Formula & Symmetry & System & Method & Remark & Result & observed \\
\hline
NaIn₂UCl₆ & R3, #146 & - & r2SCAN+U & - & calculated minimum direct energy gap 2.12 eV; calculated band-gap energy (incl. SOC) 1.86 eV & - \\
CaY₂Se₄ & Cmcm, #63 & - & HSE06 hybrid DFT & - & calculated minimum direct energy gap 2.14 eV; calculated band-gap energy (incl. SOC) 1.66 eV & - \\
Sr₅CaSb₄ & C2/m, #12 & - & r2SCAN+rVV10 & - & calculated minimum direct energy gap 0.42 eV; calculated band-gap energy (incl. SOC) 0.18 eV & - \\
Tl2CdSnSe4 & I-42m & on the r2SCAN+rVV10 structure & G₀W₀@HSE06 & - & calculated minimum direct energy gap 1.65 eV & band gap 1.39 eV (optical) \\
Na₃Tl₃VBr₈ & R3̄m, #166 & - & HSE06 hybrid DFT & - & calculated minimum direct energy gap 3.09 eV; calculated band-gap energy (incl. SOC) 2.81 eV & - \\
NaAgGa₂Cl₈ & P3̄, #147 & - & HSE06 hybrid DFT & - & calculated minimum direct energy gap 4.57 eV; calculated band-gap energy (incl. SOC) 4.47 eV & - \\
GdDyCu₂O₄ & P3̄m1, #164 & - & r2SCAN meta-GGA & 4f levels left out & calculated minimum direct energy gap 3.00 eV & - \\
Tl2Te3 & Cc & on the r2SCAN+rVV10 structure & PBE0 & - & calculated minimum direct energy gap 1.76 eV & Tl2Te3 (C2/c): band gap 0.7 eV \\
RbKUBr₆ & P3̄1c, #163 & - & HSE06 hybrid DFT & - & calculated minimum direct energy gap 3.18 eV & - \\
Bi₂SnS₄ & R3̄m, #166 & - & HSE06 hybrid DFT & - & calculated minimum direct energy gap 1.04 eV & - \\
RbLiSO₃·2H₂O & Cm, #8 & - & HSE06 hybrid DFT & - & calculated minimum direct energy gap 6.67 eV; calculated band-gap energy (incl. SOC) 6.18 eV & - \\
Cs₂(HF)(HF₂)Cl & Fmm2, #42 & - & r2SCAN meta-GGA & - & calculated minimum direct energy gap 6.30 eV & - \\
CuPCl & R-3m & - & HSE06 hybrid DFT & - & calculated minimum direct energy gap 1.45 eV; calculated band-gap energy (incl. SOC) 0.78 eV & - \\
VSbO₅ & C2/c, #15 & - & HSE06 hybrid DFT & - & calculated minimum direct energy gap 3.50 eV & - \\
Rb₂U₃WO₁₂ & C2/m, #12 & - & HSE06 hybrid DFT & - & calculated minimum direct energy gap 2.91 eV & - \\
vanadyl molybdate (VMoO₅) & Cm, #8 & - & HSE06 hybrid DFT & - & calculated minimum direct energy gap 1.67 eV & VMoO5 (P4/n): optical gap 0.9 eV (direct allowed plot, lower of two edges, photoacoustic spectroscopy) \\
Mg₂PbGeP₄ & I4̄, #82 & - & HSE06 hybrid DFT & - & calculated minimum direct energy gap 1.72 eV & - \\
SbTeAt & P3m1, #156 & - & HSE06 hybrid DFT & - & calculated minimum direct energy gap 1.04 eV; calculated band-gap energy (incl. SOC) 0.32 eV; calculated SOC-corrected minimum direct gap 0.32 eV & - \\
HgCl & I4/mmm & - & PBE+D3 & - & calculated minimum direct energy gap 3.06 eV & - \\
KMgUBr₆ & P3̄1c, #163 & - & HSE06 hybrid DFT & - & calculated minimum direct energy gap 3.06 eV & - \\
Cm₂Se₂S & Cmcm, #63 & - & HSE06 hybrid DFT & - & calculated minimum direct energy gap 1.50 eV; calculated band-gap energy (incl. SOC) 0.90 eV & - \\
Rb₃AuGe₄ & Pmmn, #59 & - & HSE06 hybrid DFT & - & calculated minimum direct energy gap 1.50 eV; calculated band-gap energy (incl. SOC) 1.23 eV & - \\
bixbyite dysprosium oxide & - & based on the r2SCAN crystal structure & r2SCANh & 4f levels left out & calculated minimum direct energy gap 5.32 eV & band gap 4.9 eV \\
Rb2CoSe2 & Ibam & - & HSE06 hybrid DFT & - & calculated minimum direct energy gap 3.44 eV & - \\